LiVPt2 [P4/mmm]; WC; near-Fermi-level density of states (DOS, window half-width ≈ 0.2 eV) 0.690 states/eV per atom; mean Fermi speed 4.603 10⁵ m/s
Sn2Mg2As3P [C2], As monovacancy, Wyckoff position 2a at (0, 0.26, 0), chemical potentials most favourable to the defect; r²SCAN+rVV10 with HSE06 band edges; formation energy for E_F in the middle of the band gap 1.93 eV
PdPt8In2 [Immm]; r2SCAN; magnitude of the In quadrupole coupling constant 140 MHz; max. NQR freq. (In) 23.4 MHz
Mg2Rh3Zn [Cmmm]; r2SCAN; volume 14.2 Å³/atom
Nb4CsBr11 [Pmma], interstitial H atom, under the most favorable growth conditions for the defect; r²SCAN+rVV10 with HSE06 band edges; formation energy at the VBM for charge state +1 1.00 eV; formation energy at the VBM for charge state 0 1.18 eV; formation energy at the VBM for charge state -1 2.39 eV
NbSc2N3 [Pnma]; r2SCAN; visible light transmittance of a 10 nm film 75 %; bandwidth of hyperbolic dispersion 0.00 eV; average interband contribution to Im(ε) in the 800–2500 nm range 19
Cu3Cs2F8 [C2/m]; r2SCAN; calculated E_g (direct) 1.28 eV
palladium(II) oxide (PdO) [Fm-3m]; r2SCAN; volume 11.5 Å³/atom; vs experiment: PdO (P42/mmc): volume 12.23 Å³/atom (diffraction)
HgZnAg2Pd4 [Pmma], superlattice period 2 + 2; MACE-MPA-0 (machine-learned potential); bulk modulus B_0 116 GPa
BiCd2Ba4AsSb2 [Pm]; r2SCAN; volume 37.1 Å³/atom
Pt3Ni2Co [Cmmm]; r2SCAN; total DOS at the Fermi energy calculated with SOC 0.94 per eV per atom; spin-orbit-corrected cohesive energy E_coh 4.99 eV/atom
Rh2P on ZnS(110); r²SCAN with HSE06 band edges (remark: this method failed its lab check); barrier height Φ_Bn 1.26 eV; barrier height Φ_Bp 2.10 eV
Sr2TiWN4 [P4mm]; r2SCAN; minimum principal-axis plasma energy ħω_p,min 1.58 eV; ω_p,mid/ω_p,max (principal values) 1; flat-surface solar absorptance 57 %; daylight transmittance at a film thickness of 10 nm 78 %; localized surface plasmon resonance quality factor −ε_1/ε_2 at 633 nm 0.00; reflectance (633 nm) 35 %
MgZnAl4O8 [R3m]; r2SCAN; volume 9.4 Å³/atom
NaMg2AlSe4 [Pmn21]; r2SCAN; ε_inf 4.18; lowest optical phonon frequency at Γ 49 cm⁻¹; highest optical phonon frequency for q → 0 including the nonanalytic term 397 cm⁻¹; mean polar phonon frequency 245 cm⁻¹
GaPV2O8 [C2/m], cell parameters taken from AlGaV2O8; HSE06; net magnetic moment μ 0.17 Bohr magnetons per atom